Computed values

formula & space group & system & observed & theory & result \\
\hline
orthorhombic CsCaInSe3 & Cmcm & element: Cs & - & a learned potential, harmonic, on a structure that the potential relaxed and DFT didn't & MLIP ratio of the top to the bottom of the first phonon gap (1 if gapless) 1.07; EZP (ML potential) 23.3 meV atom⁻¹; S_vib (298 K, MLIP) 255.6 J/(mol K); average vibrational frequency of Cs from a machine-learning potential 52 cm⁻¹ \\
zircon-type yttrium chromate(V) (YCrO4) & - & - & - & PET-OMat, quasi-harmonic to first order, at constant pressure (on a structure that the potential relaxed and DFT didn't) & MLIP-predicted specific heat at constant pressure at 300 K 115.8 J/(mol K) \\
cubic Na3Al3B4O12 & I-43d & element: Na & - & a learned potential, harmonic, at constant volume, on a structure that the potential relaxed and DFT didn't & constant-volume heat capacity CV at 298 K (MLIP, harmonic approximation) 339 J/(mol K) \\
monoclinic GaAl2PSb2 & Cm & - & - & PBEsol & lowest optical phonon frequency at Γ (imaginary shown as negative) 58.28 cm⁻¹; mean linear thermal expansivity at 300 K 3.852 ppm/K; Grüneisen γ(300 K) 0.495; constant-pressure heat capacity at 300 K 135.36 J/(mol K); entropy (298.15 K) 189.18 J/(mol K) \\
rock-salt BaSe & Fm-3m & - & standard entropy 89.6 J/(mol K) (298 K) & PET-OMAD-S (machine-learned potential) & mean linear thermal expansivity at 300 K 14.92 ppm/K; Grüneisen γ(300 K) 1.504; constant-pressure heat capacity at 300 K 50.00 J/(mol K); entropy (298.15 K) 93.36 J/(mol K) \\
hexagonal Ba3SnO & P63/m & element: Ba & - & PBEsol, harmonic & edge ratio ν_high/ν_low of the lowest-frequency vibrational band gap calculated with PBEsol (1 if no gap opens) 1.16; harmonic ZPVE at the GGA-PBEsol level 20.0 meV atom⁻¹; vibrational entropy at 298 K (PBEsol) 234.0 J/(mol K); average Ba vibrational frequency (PBEsol) 76 cm⁻¹; mean force constant of Ba (PBEsol) 55 N/m; PBEsol rms displacement of Ba along one axis at 0 K 0.0451 Å \\
trigonal Cd2V2O7 (cadmium pyrovanadate) & P-31m & - & Cd2V2O7 (C2/m): heat capacity 223 J/(mol K) (320 K, differential scanning calorimetry) & a learned potential, harmonic, at constant volume, on a structure that the potential relaxed and DFT didn't & constant-volume heat capacity CV at 298 K (MLIP, harmonic approximation) 208 J/(mol K) \\
PdPtHfS6 & P3m1 & - & - & r2SCAN+rVV10, harmonic & band-edge frequency ratio f_upper/f_lower of the first phononic bandgap calculated with r2SCAN (1 if no gap exists) 1; zero-point energy (ZPE) calculated with r2SCAN 44.3 meV atom⁻¹; r2SCAN phonon entropy Sph(298 K) 234.0 J/(mol K) \\